{"formula": "Au2Cd3", "sg": "Cmcm", "xc": "DFT (r2SCAN)", "formation enthalpy [eV/atom]": -0.18}
{"formula": "Nb5Ga3", "sg": "I4/mcm", "xc": "DFT (PBEsol)", "formation enthalpy [eV/atom]": -0.37, "expt.": "formation enthalpy = -212 kJ/mol (powder, high-temperature direct synthesis calorimetry)"}
{"formula": "BaLaSn2O6", "sg": "Fm-3m", "xc": "DFT (PBEsol)", "formation enthalpy [eV/atom]": -2.23}
{"formula": "cubic ScMoCr4", "sg": "#216", "xc": "DFT (r2SCAN)", "formation enthalpy [eV/atom]": 0.25}
{"formula": "Ba2AuAs", "sg": "Fm-3m", "xc": "AM05", "formation enthalpy [eV/atom]": -1.02}
{"formula": "cubic SrAu4Ag", "sg": "#216", "xc": "hybrid DFT (HSE06)", "remark": "doubtful: it includes the strain energy of another functional's geometry", "formation enthalpy [eV/atom]": -0.40}
{"formula": "triclinic RbAlP2O7", "sg": "#2", "xc": "DFT (r2SCAN)", "formation enthalpy [eV/atom]": -2.71}
{"formula": "cubic IrAsTe", "sg": "#198", "xc": "DFT (r2SCAN)", "remark": "doubtful: two programs disagree under PBEsol", "formation enthalpy [eV/atom]": -0.52}
{"formula": "Au2AlFeO4", "sg": "R-3m", "xc": "DFT (r2SCAN)", "formation enthalpy [eV/atom]": -1.55}
{"formula": "Bi2O3", "sg": "P42", "xc": "DFT (r2SCAN)", "formation enthalpy [eV/atom]": -1.18, "expt.": "Bi2O3 (monoclinic, P21/c): formation enthalpy = -574 kJ/mol (298 K)"}
{"formula": "monoclinic RbTe6", "sg": "#15", "xc": "r2SCAN+rVV10", "formation enthalpy [eV/atom]": -0.31}
{"formula": "K2MnPu2Se6", "sg": "C2/m", "xc": "r2SCAN+rVV10", "formation enthalpy [eV/atom]": -1.46}